Calculated properties

Within r²SCAN+U, the (001) surface of BaMoO3 (C2221) (ending in Mo over BaO3, from the bulk band edges) is found to have an E$_{vac}$ − E$_{VBM}$ of 4.76 eV.
Sr3LaNb3O12 (R3) was studied in r²SCANh, where its magnetization M equals 0.00 μ_B/atom.
Within r²SCAN, Fe2PtCu (P4/mmm) is found to have an unscreened plasma energy of the conduction electrons of 5.96 eV, a minimum principal-axis bare plasma energy ħω_p,min of 5.42 eV, a Q$_{LSP}$ (−ε′/ε″) at 633 nm of 0.41, an opaque-surface solar absorptance α$_{sol}$ of 34 %, a visible light transmittance of a 10 nm film of 22 % and a hyperbolic window width of 0.00 eV.
A complex of a substitutional aluminum impurity at the gallium site and a vacant oxygen site in monoclinic Ga$_2$O$_3$ was studied in HSE (remark: Al_Ga–v_O(+2) has rearranged away from the named sites), where its metastable (+2/+1) thermodynamic transition level above the valence band edge equals 3.48 eV and its metastable (+2/+1) thermodynamic transition level below the conduction band edge equals 0.70 eV.
Si$_{0.72}$Y$_{0.21}$Al$_{0.07}$O$_{0.38}$N$_{0.98}$ glass was studied in r²SCAN+rVV10 (remark: a learned potential made the glass; this method failed its lab check; its conductivities tend to be low), where its κ$_{AF}$ at 300 K equals 0.984 W m-1 K-1 and its thermal diffusivity coefficient at 300 K equals 0.472 mm²/s.
Within HSE, CsAgRuCl$_6$ (C2, no. 5) is found to have a theoretical smallest valence-to-conduction band separation at the same k-point of 1.58 eV.
Within LDA, NbS$_2$ (R$\bar{3}$m, no. 166) (external pressure of 1 GPa) (remark: without LO-TO splitting) is found to have a highest phonon wavenumber at q = 0 (without LO–TO splitting) of 415 cm-1. Experiment gives NbS2 (3-layer polytype, R3m) at ambient pressure a highest zone-centre phonon of 450 cm⁻¹ (Raman spectroscopy).
Within r²SCAN+rVV10 with HSE06 band edges, S vacancy in KNdS2 (R-3m) (in the growth that favours it most) (remark: further charges may be stable) is found to have a defect formation energy of the +2 charge state for E$_F$ at the valence band edge of -3.51 eV, a defect formation energy of the +1 charge state for E$_F$ at the valence band edge of -1.62 eV and a defect formation energy of the 0 charge state for E$_F$ at the valence band edge of 1.30 eV.
Within r²SCAN+rVV10 with HSE06 band edges, a substitutional fluorine impurity at the sulfur site in Ag$_2$SnTe$_2$S (Cmc2$_1$, no. 36) (at the defect's most favorable μ limit) is found to have a defect formation energy of the -1 charge state for E$_F$ at the valence band edge of 1.07 eV.
Within HSE, MgNiO$_2$ (Pmmm, no. 47) (uniaxial strain ∥ [001]: -1.5%) is found to have a magnetization M of 0.00 μ_B/atom.
Within r²SCAN+rVV10 shifted to the HSE06 gap, CdSn$_2$S$_2$Br$_2$ (C2/m, no. 12) is found to have a refractive index in the long-wavelength limit of 2.51, a high-frequency dielectric constant ε$_∞$ of 6.29, a 589 nm refractive index of 2.72, a Δn(λ → ∞) of 0.133, a birefringence (λ = 589 nm) of 0.186 and a lowest photon energy with direct absorption coefficient α$_{dir}$ ≥ 1 μm⁻¹ of 2.70 eV.
Sn$_6$PTe$_3$S$_2$ (C2/m, no. 12) was studied in r²SCAN+rVV10, where its g(E$_F$) equals 0.29 per eV per atom.
A (110) slab of Cr$_2$Mn$_3$Al (P4/mmm, no. 123) (4.0 Å slab) was studied in PBEsol+DMFT, where its largest screened d-shell local moment in the paramagnetic phase equals 2.098 μ_B and its largest instantaneous d-electron local moment equals 2.824 μ_B.
Cd$_7$HgS$_7$Se (R3m, no. 160) (uniaxial strain ∥ [0001]: +1%) was studied in r²SCAN, where its average transverse strain equals -0.317 %.
Within r²SCAN+rVV10, the (010) surface of Mg2FeRu3Os2Si8 (P-1) (remark: about 0.6 eV less on a face of like energy) is found to have a semilocal ionisation potential IP = E$_{vac}$ − E$_V$ of 4.36 eV and a surface EA (semi-local DFT) of 4.05 eV.
Within r²SCAN, K4CePu3O12 (P-1) is found to have a hull distance of 39 meV atom⁻¹, a cohesive energy of the solid of 5.35 eV/atom, a ρ$_{calc}$ of 6.44 g/cm3 and a DFT+SOC formation energy of -2.851 eV/atom.